r2SCAN predicts that orthorhombic aluminium sulfide (Al2S3) (Imm2, no. 44) has a shear modulus μ of 24 GPa and a modulus of elasticity of 59 GPa.

r2SCAN predicts that monoclinic MnPdSb4 (P2/m, no. 10) has a shear modulus μ of 28.8 GPa, a modulus of elasticity of 75.0 GPa, a Poisson coefficient of 0.30, a density of 7.45 g/cm^3, a B of 60.6 GPa and an elastic anisotropy (universal index) of 3.5.

r2SCAN+rVV10 predicts that trigonal AgCl6NpRb (P-31c, no. 163) has a valence-band hole effective mass within the ab plane of 6.6 m₀ and a hole effective mass along the c axis of 41 m₀.

HSE06 gives interstitial B in PKU-5 (Al4B6O15) (remark: further charges may be stable) a (3+/+) defect level below the bottom of the conduction band of 5.23 eV, an acceptor ionization energy (0/−) of 4.72 eV and a (0/−) defect level below the bottom of the conduction band of 3.04 eV.

r2SCAN predicts that tetragonal AlRh5Zn4 (P4/mmm, no. 123) has a Drude plasma frequency of 6.29 eV, a √⟨v_F²⟩ of 7.33 ×10⁵ m/s, a bulk resistivity × electron mean free path of 9.34 ×10⁻¹⁶ Ω m², an ωp,min of 5.31 eV, a plasma frequency along the direction where it is highest of 6.72 eV and a ρλ product along the best axis of 8.12 ×10⁻¹⁶ Ω m².

r2SCAN+rVV10 gives rhombohedral Ba2GaMg (R3m, no. 160) a Drude plasma frequency of 0.56 eV, a √⟨v_F²⟩ of 1.06 ×10⁵ m/s, a bulk resistivity × electron mean free path of 187 ×10⁻¹⁶ Ω m², an ωp,min of 0.38 eV, a plasma frequency along the direction where it is highest of 0.63 eV and a ρλ product along the best axis of 147 ×10⁻¹⁶ Ω m².

r2SCAN shifted to the HSE06 gap with spin–orbit coupling gives monoclinic BiBrCaO2 (P21/m, no. 11) an E_onset (direct absorption, α = 1/μm) of 4.44 eV, a computed onset energy in excess of the band gap Eg of 0.26 eV, an E_onset (direct absorption, α = 10/μm) of 4.59 eV, an optical absorption coefficient for vertical transitions at a wavelength of 589 nm of 0.00 per μm and a theoretical maximum power conversion efficiency of a 0.5 μm thick solar cell from direct absorption of 0.0 %.

r2SCAN with HSE06 band edges predicts that a vacant magnesium site (VMg) in magnesium aluminate spinel has a ZPL (e⁻ capture at q = -1) of 4.25 eV, a reorganisation energy λ for electron capture by a centre of charge -1 of 1.39 eV, a mean phonon energy Eph for capture of an electron by the -1 charge state of 80 meV, a lower-bound Huang-Rhys factor for capture of an electron by the defect with charge -1 of 17.5, a classical energy barrier to non-radiative electron capture by the defect in charge state -1 of 1.47 eV and an emission peak energy for radiative electron capture in charge state -1 of 2.86 eV.

r2SCAN with spin–orbit coupling gives orthorhombic cesium tetrachloroferrate(III) (CsFeCl4) (Pnma, no. 62) a magnetocrystalline anisotropy K of 0.027 MJ/m³.

PBE0 gives hexagonal rhenium tetraboride (ReB4) (P63/mmc, no. 194) an orientation-averaged shear modulus G of 261 GPa, a Young's modulus (isotropic average) of 623 GPa, a ν (polycrystalline) of 0.192, an elastic stiffness constant C11 of 640 GPa, an elastic stiffness constant C12 of 130 GPa and an elastic stiffness constant C13 of 116 GPa.

HSE06 gives the (100) surface of ordered inverse spinel magnesium gallate (P4122, no. 91) (top layer half a layer of Ga2O4, then MgGa3O4, from the bulk band edges) a VBM depth below vacuum of 8.70 eV.

r2SCAN gives tetragonal RuSb2Y (P4/nmm, no. 129) (remark: metallic, and in good metals electrons carry most of the heat) a B/G of 1.79, a longitudinal acoustic velocity of 4.42 km s⁻¹, a transverse speed of sound of 2.50 km s⁻¹, a vm of 2.78 km s⁻¹, a θ_Debye of 291 K and a κph,min of 0.65 W m⁻¹ K⁻¹.

r2SCAN gives tetragonal CuIr3Y4 (P4/mmm, no. 123) a relative change in magnetic moment per unit volumetric strain, (dM/M)/(dV/V) of 3.86 and a B of 120 GPa.

HSE06 predicts that trigonal GdHg8P15 (P3m1, no. 156) has a computed band gap of 0.00 eV.

r2SCAN gives monoclinic AsHf3 (C2/c, no. 15) a resistivity × MFP, worst axis of 73.1 ×10⁻¹⁶ Ω m².

HSE06 gives rock-salt KBr (Fm-3m) a volume per atom of 37.0 Å³/atom. Measurements on it find a volume of 35.94 Å³/atom (diffraction).

r2SCAN+rVV10 predicts that rhombohedral BiCsSSe (R3m, no. 160) has a mean energy of the filled selenium 4p states measured from the valence band edge of -1.43 eV, a S 3p electron count per atom (filled states) of 4.9 and a mean energy of the filled sulfur 3p states measured from the valence band edge of -1.61 eV.

r2SCAN+rVV10 gives (SiO2)0.942(P2O5)0.058 glass (remark: a learned potential made the glass) a ⟨Z*⟩ of O of -1.59 e, a ⟨Z*⟩ of P of 3.37 e and a ⟨Z*⟩ of Si of 3.23 e.

MACE-MPA-0 (machine-learned potential) predicts that trigonal Nb2Ni3Si4 (P-3m1, no. 164) has a ΔHf of -0.28 eV per atom.

r2SCAN gives rhombohedral C2La3 (R-3m, no. 166) (under an applied pressure of 5 GPa) a volume per atom of 23.3 Å³/atom.

r2SCAN predicts that rhombohedral CuIrPt2 (R-3m, no. 166) has an imaginary part of the dielectric constant due to interband transitions at 3 eV of 12 and an imaginary part of the dielectric constant due to interband transitions at 5 eV of 5.0.

r2SCAN gives tetragonal In2Ni9V (P4/mmm, no. 123) a volume per atom of 12.0 Å³/atom.

r2SCAN predicts that trigonal Bi2In3 (P-3m1, no. 164) (in the unit cell of In3Sb2) has an electronic density of states near the Fermi level (within about 0.2 eV) of 0.372 states/eV per atom.

r2SCAN gives orthorhombic GaNi6Ru (Fmmm, no. 69) a lightness (L*) of 85, a CIELAB a* of 1, a b* coordinate in CIELAB colour space of 2 and a CIELAB chroma of 2.

r2SCAN gives rhombohedral ThY2 (R-3m, no. 166) an abs. cross section per particle volume (small sphere in water, 400–700 nm) of 12 μm²/μm³ and an abs. cross section per particle volume (small sphere in water, 700–1350 nm) of 4.6 μm²/μm³.

r2SCAN gives hexagonal Al9BaFe2 (P6/mmm, no. 191) (remark: With all its spins parallel, the crystal lies 29 meV per spin above this order in r2SCAN, which is far less than in the model. So its spins don't follow the model, and none of these values can be relied on) an energy span of the magnon dispersion of 289 meV, a maximum magnon velocity v_max of 110 km s⁻¹ and a lowest magnon velocity of 85 km s⁻¹.

r2SCAN predicts that MgPd2As (Pnma) has an imaginary part of the dielectric constant due to interband transitions at 0.5 eV of 60, an imaginary part of the dielectric constant due to interband transitions at 0.75 eV of 32, an imaginary part of the dielectric constant due to interband transitions at 1 eV of 25, an imaginary part of the dielectric constant due to interband transitions at 1.25 eV of 23, an imaginary part of the dielectric constant due to interband transitions at 1.5 eV of 17 and an imaginary part of the dielectric constant due to interband transitions at 2 eV of 14.

r2SCAN predicts that monoclinic B2NiPt3 (Pm, no. 6) has an imaginary part of the dielectric constant due to interband transitions at 3 eV of 14 and an imaginary part of the dielectric constant due to interband transitions at 5 eV of 12.

r2SCAN+rVV10 predicts that Sn5Te7 (C2/m) has a density of states at the Fermi energy including spin-orbit interaction of 0.36 per eV per atom.

r2SCAN predicts that Mg2RuZn (Imm2) has an avg. Bader vol. (Mg) of 5.8 Å³, an avg. Bader vol. (Ru) of 30.6 Å³ and an avg. Bader vol. (Zn) of 20.6 Å³.

r2SCAN+rVV10 with HSE06 band edges gives Br on Se's site in CuTiPSe5 (P-1) (site 2i at 0.06 0.23 0.53, in the growth that favours it most) a defect formation energy at mid-gap of 0.89 eV.

r2SCAN+rVV10 predicts that monoclinic tantalum diselenide (TaSe2) (C2/m, no. 12) has a ΔHf of -0.88 eV per atom.